First-principles data

PET-OMAD-S (machine-learned potential) run on ordered Mg0.5Cd0.5O in No. 123 finished: mean linear thermal expansion coefficient at 300 K = 16.00 10⁻⁶/K, mean Grüneisen parameter at 300 K = 2.309, heat capacity at constant pressure at 300 K = 44.32 J/(mol K), entropy at 298.15 K = 49.24 J/(mol K)
PBEsol run on rock salt NaH (remark: doubtful) finished: mean linear thermal expansion coefficient at 300 K = 34.73 10⁻⁶/K, mean Grüneisen parameter at 300 K = 1.220, heat capacity at constant pressure at 300 K = 35.58 J/(mol K), entropy at 298.15 K = 37.98 J/(mol K); vs experiment: linear thermal expansion coefficient 64 10⁻⁶/K (300 to 673 K), heat capacity 36.39 J/(mol K) (298 K), standard entropy 40 J/(mol K) (cubic, 298 K)
PET-OMAD-S (machine-learned potential) run on AlAg3 in No. 221 finished: mean linear thermal expansion coefficient at 300 K = 22.99 10⁻⁶/K, mean Grüneisen parameter at 300 K = 2.980, heat capacity at constant pressure at 300 K = 102.00 J/(mol K), entropy at 298.15 K = 158.88 J/(mol K); vs experiment: AlAg3 (P4332): heat capacity 101 J/(mol K) (298 K); AlAg3 (cubic): linear thermal expansion coefficient 21.1 10⁻⁶/K (298 K)
PET-OMAD-S (machine-learned potential) run on NaCl-type YSe finished: mean linear thermal expansion coefficient at 300 K = 9.133 10⁻⁶/K, mean Grüneisen parameter at 300 K = 1.226, heat capacity at constant pressure at 300 K = 48.22 J/(mol K), entropy at 298.15 K = 73.90 J/(mol K)
PBEsol run on Rh, 20 GPa finished: mean linear thermal expansion coefficient at 300 K = 5.443 10⁻⁶/K, mean Grüneisen parameter at 300 K = 2.092, heat capacity at constant pressure at 300 K = 24.00 J/(mol K), entropy at 298.15 K = 27.74 J/(mol K); vs experiment: Rh (Fm-3m) at ambient pressure: linear thermal expansion coefficient 8.3 10⁻⁶/K (273 to 373 K), Grüneisen parameter 2.23, heat capacity 25 J/(mol K) (at STP); Rh (fcc, Fm-3m) at ambient pressure: standard entropy 31.8 J/(mol K) (298 K)
PBEsol run on CsCl-type AgCd finished: mean linear thermal expansion coefficient at 300 K = 21.84 10⁻⁶/K, mean Grüneisen parameter at 300 K = 2.858, heat capacity at constant pressure at 300 K = 51.94 J/(mol K), entropy at 298.15 K = 94.08 J/(mol K); vs experiment: linear thermal expansion coefficient 20 10⁻⁶/K (293 K), standard entropy 98.3 J/(mol K) (298 K)
PBE run on rock salt RbBr finished: mean linear thermal expansion coefficient at 300 K = 44.06 10⁻⁶/K, mean Grüneisen parameter at 300 K = 1.654, heat capacity at constant pressure at 300 K = 52.72 J/(mol K), entropy at 298.15 K = 111.52 J/(mol K); vs experiment: linear thermal expansion coefficient 39 10⁻⁶/K (295 K, compiled room-temperature measurements), Grüneisen parameter 1.43 (NaCl structure, 298 K, thermodynamic), heat capacity 12.68 cal/(mol K) (298 K), standard entropy 25.88 cal/(mol K) (298 K)
PET-OMAD-S (machine-learned potential) run on B1 RbI finished: mean linear thermal expansion coefficient at 300 K = 44.63 10⁻⁶/K, mean Grüneisen parameter at 300 K = 1.702, heat capacity at constant pressure at 300 K = 52.96 J/(mol K), entropy at 298.15 K = 120.54 J/(mol K); vs experiment: linear thermal expansion coefficient 42 10⁻⁶/K (NaCl type), Grüneisen parameter 1.56 (NaCl structure, from thermal data), heat capacity 53.18 J/(mol K) (298 K), standard entropy 118.4 J/(mol K) (298 K)
PET-OMAD-S (machine-learned potential) run on Nb6SnSb in No. 200 finished: mean linear thermal expansion coefficient at 300 K = 8.517 10⁻⁶/K, mean Grüneisen parameter at 300 K = 1.864, heat capacity at constant pressure at 300 K = 193.12 J/(mol K), entropy at 298.15 K = 274.48 J/(mol K)
LDA run on ordered Mg0.5Zn0.5Te in No. 115 finished: mean linear thermal expansion coefficient at 300 K = 5.532 10⁻⁶/K, mean Grüneisen parameter at 300 K = 0.580, heat capacity at constant pressure at 300 K = 47.50 J/(mol K), entropy at 298.15 K = 78.88 J/(mol K)
PBEsol run on NaCl-type ZrB finished: mean linear thermal expansion coefficient at 300 K = 5.673 10⁻⁶/K, mean Grüneisen parameter at 300 K = 1.214, heat capacity at constant pressure at 300 K = 41.50 J/(mol K), entropy at 298.15 K = 41.20 J/(mol K)
PET-OMAD-S (machine-learned potential) run on rock-salt KCl in Fm-3m finished: mean linear thermal expansion coefficient at 300 K = 40.23 10⁻⁶/K, mean Grüneisen parameter at 300 K = 1.635, heat capacity at constant pressure at 300 K = 51.50 J/(mol K), entropy at 298.15 K = 84.20 J/(mol K); vs experiment: linear thermal expansion coefficient 36 10⁻⁶/K (sylvite), Grüneisen parameter 1.44 (298 K, thermodynamic Grüneisen parameter), heat capacity 51.37 J/(mol K) (300 K), standard entropy 19.8 cal/(mol K) (298 K, heat capacity integration)
PET-OMAD-S (machine-learned potential) run on Cd2SeS in P-4m2 finished: mean linear thermal expansion coefficient at 300 K = 4.306 10⁻⁶/K, mean Grüneisen parameter at 300 K = 0.479, heat capacity at constant pressure at 300 K = 94.80 J/(mol K), entropy at 298.15 K = 160.52 J/(mol K)
PBEsol run on AlB5N6 in P31m finished: mean linear thermal expansion coefficient at 300 K = 2.052 10⁻⁶/K, mean Grüneisen parameter at 300 K = 0.839, heat capacity at constant pressure at 300 K = 118.72 J/(mol K), entropy at 298.15 K = 58.72 J/(mol K)
PBEsol run on CrMo in Pm-3m finished: mean linear thermal expansion coefficient at 300 K = 5.741 10⁻⁶/K, mean Grüneisen parameter at 300 K = 1.662, heat capacity at constant pressure at 300 K = 46.60 J/(mol K), entropy at 298.15 K = 51.76 J/(mol K)
PBEsol run on TaNb3Ru4Sb4 in No. 215 finished: mean linear thermal expansion coefficient at 300 K = 5.814 10⁻⁶/K, mean Grüneisen parameter at 300 K = 1.622, heat capacity at constant pressure at 300 K = 282.1 J/(mol K), entropy at 298.15 K = 369.5 J/(mol K), birefringence (extraordinary less ordinary index) = 0.000
PBEsol run on Mg3Sb2 in No. 12 finished: mean linear thermal expansion coefficient at 300 K = 16.90 10⁻⁶/K, mean Grüneisen parameter at 300 K = 1.510, heat capacity at constant pressure at 300 K = 121.00 J/(mol K), entropy at 298.15 K = 189.25 J/(mol K); vs experiment: Mg3Sb2 (P-3m1): linear thermal expansion coefficient 22.3 10⁻⁶/K (polycrystal, 300 to 773 K, dilatometry), heat capacity 124.6 J/(mol K) (298 K); Mg3Sb2 (hexagonal, P-3m1): standard entropy 136.6 J/(mol K) (298 K)
PET-OMAD-S (machine-learned potential) run on rock-salt LaP in Fm-3m finished: mean linear thermal expansion coefficient at 300 K = 16.73 10⁻⁶/K, mean Grüneisen parameter at 300 K = 2.297, heat capacity at constant pressure at 300 K = 49.58 J/(mol K), entropy at 298.15 K = 77.02 J/(mol K); vs experiment: heat capacity 44.36 J/(mol K) (single crystal, 300 K, relaxation calorimetry)
PET-OMAD-S (machine-learned potential) run on B1 NaI, 1.5 GPa finished: mean linear thermal expansion coefficient at 300 K = 31.09 10⁻⁶/K, mean Grüneisen parameter at 300 K = 1.621, heat capacity at constant pressure at 300 K = 50.90 J/(mol K), entropy at 298.15 K = 92.66 J/(mol K); vs experiment: NaI (Fm-3m) at ambient pressure: Grüneisen parameter 1.71 (283 K), standard entropy 98.53 J/(mol K) (298 K); NaI (NaCl type, Fm-3m) at ambient pressure: linear thermal expansion coefficient 48 10⁻⁶/K; NaI (cubic, Fm-3m) at ambient pressure: heat capacity 52.5 J/(mol K) (single crystal)
PBEsol run on LaPb3 in No. 221 finished: mean linear thermal expansion coefficient at 300 K = 17.38 10⁻⁶/K, mean Grüneisen parameter at 300 K = 2.016, heat capacity at constant pressure at 300 K = 103.52 J/(mol K), entropy at 298.15 K = 215.88 J/(mol K); vs experiment: linear thermal expansion coefficient 17.7 10⁻⁶/K (298 K, thermal expansion measured between 77 and 900 K)
PBEsol run on CaPb3S4 in No. 221 finished: mean linear thermal expansion coefficient at 300 K = 16.81 10⁻⁶/K, mean Grüneisen parameter at 300 K = 1.935, heat capacity at constant pressure at 300 K = 197.36 J/(mol K), entropy at 298.15 K = 324.80 J/(mol K)
PET-OMAD-S (machine-learned potential) run on Ru3OsAl4 in No. 229 finished: mean linear thermal expansion coefficient at 300 K = 7.846 10⁻⁶/K, mean Grüneisen parameter at 300 K = 1.802, heat capacity at constant pressure at 300 K = 179.68 J/(mol K), entropy at 298.15 K = 206.88 J/(mol K)
PET-OMAD-S (machine-learned potential) run on Lu3TiH8 in No. 221 finished: mean linear thermal expansion coefficient at 300 K = 7.811 10⁻⁶/K, mean Grüneisen parameter at 300 K = 1.902, heat capacity at constant pressure at 300 K = 131.3 J/(mol K), entropy at 298.15 K = 156.7 J/(mol K)
PET-OMAD-S (machine-learned potential) run on body-centered cubic Na (remark: doubtful) finished: mean linear thermal expansion coefficient at 300 K = 58.78 10⁻⁶/K, mean Grüneisen parameter at 300 K = 1.256, heat capacity at constant pressure at 300 K = 26.17 J/(mol K), entropy at 298.15 K = 49.00 J/(mol K); vs experiment: linear thermal expansion coefficient 72 10⁻⁶/K (295 K), Grüneisen parameter 1.25 (293 K, from expansion), heat capacity 28.28 J/(mol K) (bcc, 293 K), standard entropy 51.2 J/(mol K) (298 K)
PBEsol run on B1 LiH, 20 GPa finished: mean linear thermal expansion coefficient at 300 K = 8.007 10⁻⁶/K, mean Grüneisen parameter at 300 K = 0.825, heat capacity at constant pressure at 300 K = 19.850 J/(mol K), entropy at 298.15 K = 11.192 J/(mol K); vs experiment: LiH (Fm-3m) at ambient pressure: linear thermal expansion coefficient 52.4 10⁻⁶/K (polycrystal, 300 to 755 K, mean, pressed rods, dilatometry), heat capacity 6.68 cal/(mol K) (298 K), standard entropy 20 J/(mol K) (298.15 K)
PBE run on fcc Ca in Fm-3m finished: mean linear thermal expansion coefficient at 300 K = 20.93 10⁻⁶/K, mean Grüneisen parameter at 300 K = 1.098, heat capacity at constant pressure at 300 K = 25.69 J/(mol K), entropy at 298.15 K = 42.92 J/(mol K); vs experiment: linear thermal expansion coefficient 22 10⁻⁶/K (below 300 C), Grüneisen parameter 1.2, heat capacity 25 J/(mol K) (273 to 373 K, mean over range), standard entropy 9.9 cal/(mol K) (α, 298 K)
PBEsol run on In2SbP in P-4m2 finished: mean linear thermal expansion coefficient at 300 K = 5.177 10⁻⁶/K, mean Grüneisen parameter at 300 K = 0.620, heat capacity at constant pressure at 300 K = 94.40 J/(mol K), entropy at 298.15 K = 154.64 J/(mol K)
PET-OMAD-S (machine-learned potential) run on L12 CuPt3 in Pm-3m finished: mean linear thermal expansion coefficient at 300 K = 9.193 10⁻⁶/K, mean Grüneisen parameter at 300 K = 2.310, heat capacity at constant pressure at 300 K = 97.88 J/(mol K), entropy at 298.15 K = 151.08 J/(mol K)
PET-OMAD-S (machine-learned potential) run on rock salt KBr in No. 225 finished: mean linear thermal expansion coefficient at 300 K = 42.44 10⁻⁶/K, mean Grüneisen parameter at 300 K = 1.638, heat capacity at constant pressure at 300 K = 52.16 J/(mol K), entropy at 298.15 K = 97.68 J/(mol K); vs experiment: linear thermal expansion coefficient 43 10⁻⁶/K (293 to 333 K), Grüneisen parameter 1.49 (283 K), heat capacity 12.82 cal/(mol K) (298 K), standard entropy 95.9 J/(mol K) (cubic, 298 K)
PBE run on rock salt CsH (remark: doubtful) finished: mean linear thermal expansion coefficient at 300 K = 44.40 10⁻⁶/K, mean Grüneisen parameter at 300 K = 1.172, heat capacity at constant pressure at 300 K = 43.18 J/(mol K), entropy at 298.15 K = 74.44 J/(mol K); vs experiment: heat capacity 40.6 J/(mol K) (298 K)
PET-OMAD-S (machine-learned potential) run on TiN finished: mean linear thermal expansion coefficient at 300 K = 5.709 10⁻⁶/K, mean Grüneisen parameter at 300 K = 1.477, heat capacity at constant pressure at 300 K = 36.92 J/(mol K), entropy at 298.15 K = 30.80 J/(mol K); vs experiment: linear thermal expansion coefficient 9.35 10⁻⁶/K (298 to 1373 K), heat capacity 37.2 J/(mol K) (300 K), standard entropy 7.24 cal/(mol K) (298 K, nonstoichiometric compound)
PET-OMAD-S (machine-learned potential) run on Sc3Rh2Au in No. 164 finished: mean linear thermal expansion coefficient at 300 K = 12.68 10⁻⁶/K, mean Grüneisen parameter at 300 K = 2.116, heat capacity at constant pressure at 300 K = 145.74 J/(mol K), entropy at 298.15 K = 225.30 J/(mol K)